First-principles data

When CaSnO3 (Pnma) is measured, the surface ionisation energy is 8.305 eV (film, 12 nm, in situ UPS). The (0001) surface of CaSnO3 (space group R-3) was studied in r²SCAN, where its surface ionisation energy equals 4.40 eV.